compound & space group & case & functional & remark & ω_max(Γ) [cm⁻¹] & measured \\
\hline
A15 V3Sn & Pm-3n & - & GGA-PBEsol & without LO-TO splitting & 264 & - \\
Al2 Ir1 Nb1 & P4/mmm, #123 & - & r²SCAN & without LO-TO splitting & 374 & - \\
LiBr3·2H2O & P1, #1 & - & r2SCAN+rVV10 & without LO-TO splitting & 3753 & - \\
V1 Zn3 & Pm-3m, #221 & 2 GPa & GGA-PBEsol & without LO-TO splitting & 285 & - \\
rock-salt BaSe & Fm-3m, #225 & -1% [111] uniaxial strain & GGA-PBEsol & without LO-TO splitting & 109 & unstrained BaSe (Fm-3m): highest zone-centre phonon 100 cm⁻¹ (infrared reflection TO mode) \\
delafossite CuAlO2 & R-3m & at 16 GPa & GGA-PBEsol & without LO-TO splitting & 822 & CuAlO2 (rhombohedral delafossite, R-3m) at ambient pressure: highest zone-centre phonon 767.2 cm⁻¹ (Raman spectroscopy) \\
C1 Y2 & R-3m, #166 & - & PET-OMat-S (machine-learned potential) & without LO-TO splitting & 374 & - \\
Ta1 W2 & P-3m1, #164 & - & GGA-PBE & without LO-TO splitting & 188 & - \\
Hg1 K2 O2 & I4/mmm, #139 & - & HSE & without LO-TO splitting & 633 & - \\
scheelite-type BaMoO4 & - & - & PET-OMAD-S (machine-learned potential) & without LO-TO splitting & 877 & highest zone-centre phonon 892 cm⁻¹ (spontaneous Raman) \\
In1 S1 & R-3m, #166 & - & r²SCAN & without LO-TO splitting & 264 & In1 S1 (Pnnm): highest zone-centre phonon 317.6 cm⁻¹ (single crystal, 300 K, Raman scattering) \\
Nb2 Ta1 & Fd-3m, #227 & - & WC & without LO-TO splitting & 363 & - \\
ordered GaP0.5Sb0.5 & P3m1, #156 & - & GGA-PBEsol & without LO-TO splitting & 340 & - \\
Ca2 Mg2 N4 Zr1 & R-3m, #166 & - & GGA-PBEsol & without LO-TO splitting & 577 & - \\
cubic Ti3Sb & - & - & GGA-PBE & without LO-TO splitting & 297 & - \\
Be1 F3 Na1 & R3, #146 & - & r2SCAN+rVV10 & without LO-TO splitting & 998 & - \\
natrotantite (Na2Ta4O11) & - & - & r²SCAN & without LO-TO splitting & 893 & - \\
C3 Nb1 Ta1 V1 & I4mm, #107 & - & GGA-PBEsol & without LO-TO splitting & 748 & - \\
cubic Mg2Sn & - & under biaxial strain of +3% in the (001) plane, other dimensions fixed & PET-MAD-S 1.6 (machine-learned potential) & without LO-TO splitting & 214 & unstrained Mg2Sn (antifluorite, Fm-3m): highest zone-centre phonon 221 cm⁻¹ (ceramic, 300 K, Raman spectroscopy) \\
Al1 Ge1 Li1 O4 & I-4, #82 & - & GGA-PBEsol & without LO-TO splitting & 815 & - \\
Al1 F6 Lu1 & P42/mcm, #132 & - & r²SCAN & without LO-TO splitting & 681 & - \\
cubic MgZrF6 & - & - & r²SCAN & without LO-TO splitting & 656 & - \\